We ran PBEsol on a (100)-oriented GePt2Si surface [#51] (slab thickness = 9.8 Å) and found that its average distance from each atom to its closest neighbor is 2.456 angstrom, its extent of the slab's atomic coordinates along the surface normal is 7.637 angstrom and its minimum nearest-neighbour distance is 2.410 angstrom. When silver iodide [#216] is calculated with PBEsol, the G_H is 6.42 GPa, the Hill-averaged Young's modulus is 18.12 GPa, the stiffness matrix element C11 is 38.80 GPa, the stiffness matrix element C12 is 31.91 GPa, the stiffness matrix element C44 is 9.73 GPa and the max. Γ phonon freq. (computed cell) is 122.2 cm-1. In the lab, AgI (wurtzite, P63mc) shows a shear modulus of 4.39 GPa (298 K, Hill average of measured single-crystal constants, ultrasonic pulse). In the lab, AgI (β, P63mc) shows a Young's modulus of 12 GPa. When orthorhombic neodymium chromite is calculated with r2SCAN linear response, Monte Carlo, the Néel point calculated by the linear-response method is 173 K. Experimentally, NdCrO3 (Pnma) has a Néel temperature of 224 K (perovskite). When indium [#139] (under uniaxial strain of -2.4% in the [100] direction) is calculated with LDA, the cell volume per atom is 24.9 Å^3/atom. When unstrained In (I4/mmm) is measured, the volume is 26.14 Å³/atom (diffraction).